- moganite-type AlPO4 [P2/c]: DFT-r2SCAN CV at 50 K 13.8 J/(mol K), CV at 100 K 34.2 J/(mol K), CV at 200 K 67.2 J/(mol K), CV at 298 K 90.0 J/(mol K), CV at 600 K 124.8 J/(mol K), CV at 1000 K 139.2 J/(mol K); vs observed: AlPO4 (phase not stated): heat capacity = 93.2 J/(mol K) (single crystal, 298 K)
- Zr2SnGeTe2 [P-4m2]: DFT-r2SCAN energy above the convex hull 11 meV atom⁻¹, E_coh per atom 4.67 eV atom⁻¹, DOS at the Fermi level 0.16 per eV per atom, unenhanced Sommerfeld coefficient γ 2.22 mJ/(mol K²), mass per unit volume 7.52 g cm⁻³, formation enthalpy with spin-orbit coupling -0.822 eV atom⁻¹
- ordered Ge0.125Si0.875 [#38]: DFT-PBEsol lowest zone-centre optic mode frequency (negative when imaginary) 86.71 cm-1, orientation-averaged linear thermal expansion coefficient αL(300 K) 2.660 ppm/K, Grüneisen coefficient at a temperature of 300 K 0.436, heat capacity Cp at room temperature 20.39 J/(mol K), S at 298.15 K 21.14 J/(mol K)
- barium cobalt silicide (BaCo2Si) [#194], -2.4% (0001) biaxial strain: PBEsol+DMFT Sommerfeld parameter γ 15.572 mJ/(mol K²)
- L12 MgAg3 [#221]: DFT-r2SCAN energy above the convex hull 5 meV atom⁻¹, E_coh per atom 2.70 eV atom⁻¹, DOS at the Fermi level 0.28 per eV per atom, unenhanced Sommerfeld coefficient γ 2.64 mJ/(mol K²), mass per unit volume 8.27 g cm⁻³
- NiSe2 [P-3m1]: PBEsol+DMFT Sommerfeld parameter γ 3.438 mJ/(mol K²); vs observed: NiSe2 (Pa-3): Sommerfeld coefficient = 8.49 mJ/(mol K²) (by heat capacity)
- calcium rhodium germanide (Ca3RhGe3) [#63]: DFT-r2SCAN energy above the convex hull 61 meV atom⁻¹, E_coh per atom 4.06 eV atom⁻¹, DOS at the Fermi level 0.49 per eV per atom, unenhanced Sommerfeld coefficient γ 8.12 mJ/(mol K²), mass per unit volume 4.76 g cm⁻³
- Y-Rh-Bi compound YRhBi2 [#129]: PBEsol+DMFT Sommerfeld parameter γ 7.596 mJ/(mol K²)
- cubic niobium stannide (Nb3Sn), -1% (110) biaxial strain: PBEsol+DMFT Sommerfeld parameter γ 16.808 mJ/(mol K²); vs observed: unstrained Nb3Sn (Pm-3n): Sommerfeld coefficient = 54 mJ/(mol K²) (sintered powder, in 52 kG field, extrapolated to 0 K)
- La-Rh compound La3Rh [#62]: DFT-r2SCAN energy above the convex hull 2 meV atom⁻¹, E_coh per atom 4.78 eV atom⁻¹, DOS at the Fermi level 1.00 per eV per atom, unenhanced Sommerfeld coefficient γ 9.40 mJ/(mol K²), mass per unit volume 6.81 g cm⁻³
- yttrium scandium iridium silicide (Y3Sc3IrSi2) [#189]: DFT-r2SCAN energy above the convex hull 0.0 meV atom⁻¹, E_coh per atom 5.32 eV atom⁻¹, DOS at the Fermi level 0.68 per eV per atom, unenhanced Sommerfeld coefficient γ 14.49 mJ/(mol K²), mass per unit volume 5.31 g cm⁻³, formation enthalpy with spin-orbit coupling -0.778 eV atom⁻¹
- amorphous 38.3Al2O3–35.5BaO–22.7SiO2–3.5B2O3 (mol%): r2SCAN+rVV10 (remark: a learned potential made the glass) phonon entropy at room temperature 2.15 k_B per atom, zero point energy EZP 85.3 meV atom⁻¹
- barium palladium zinc silicide (BaPdZnSi2) [#119]: DFT-r2SCAN energy above the convex hull 68 meV atom⁻¹, E_coh per atom 3.88 eV atom⁻¹, DOS at the Fermi level 0.38 per eV per atom, unenhanced Sommerfeld coefficient γ 4.40 mJ/(mol K²), mass per unit volume 6.06 g cm⁻³
- ordered FeS0.25Te0.75 [#99], +3% (001) biaxial strain: PBEsol+DMFT Sommerfeld parameter γ 15.188 mJ/(mol K²)
- iron germanium telluride (Fe3GeTe2) [#194]: PBEsol+DMFT Sommerfeld parameter γ 124.80 mJ/(mol K²)
- VSiC2 [R3m]: PBEsol+DMFT Sommerfeld parameter γ 6.216 mJ/(mol K²)
- CaZr(SO4)3 [R3c]: DFT-r2SCAN phonon entropy at 50 K 41 J/(mol K), phonon entropy at 100 K 109 J/(mol K), phonon entropy at 200 K 230 J/(mol K), phonon entropy at 298 K 328 J/(mol K), phonon entropy at 600 K 551 J/(mol K), phonon entropy at 1000 K 746 J/(mol K)
- Ru-Co-Au compound Ru4CoAu4 [#139]: PBEsol+DMFT Sommerfeld parameter γ 86.472 mJ/(mol K²)
- Ca3 P1 Sb1 [#62]: r2SCAN+rVV10 phonon entropy at 50 K 24.0 J/(mol K), phonon entropy at 100 K 66.5 J/(mol K), phonon entropy at 200 K 133.5 J/(mol K), phonon entropy at 298 K 178.5 J/(mol K), phonon entropy at 600 K 263.0 J/(mol K), phonon entropy at 1000 K 326.0 J/(mol K)
- Ba2 Ce1 O6 Sb1 [#12]: r2SCAN+U CV at 50 K 57 J/(mol K), CV at 100 K 115 J/(mol K), CV at 200 K 178 J/(mol K), CV at 298 K 208 J/(mol K), CV at 600 K 237 J/(mol K), CV at 1000 K 245 J/(mol K)
- iron cobalt silicide (FeCoSi) [#62], +1.2% (010) biaxial strain: PBEsol+DMFT Sommerfeld parameter γ 20.604 mJ/(mol K²)
- Cl8 H2 Pb1 Tl1 [#2]: r2SCAN+rVV10 energy above the convex hull 83 meV atom⁻¹, E_coh per atom 2.54 eV atom⁻¹, DOS at the Fermi level 0.14 per eV per atom, unenhanced Sommerfeld coefficient γ 4.0 mJ/(mol K²), mass per unit volume 3.76 g cm⁻³, formation enthalpy with spin-orbit coupling -0.794 eV atom⁻¹
- Sc-Pd-Al compound Sc5Pd6Al [#71]: DFT-r2SCAN energy above the convex hull 24 meV atom⁻¹, E_coh per atom 4.93 eV atom⁻¹, DOS at the Fermi level 0.55 per eV per atom, unenhanced Sommerfeld coefficient γ 15.6 mJ/(mol K²), mass per unit volume 7.15 g cm⁻³
- a-C83Si17 (2.318 g/cm3): r2SCAN+rVV10 (remark: a learned potential made the glass) phonon entropy at room temperature 0.995 k_B per atom, zero point energy EZP 138 meV atom⁻¹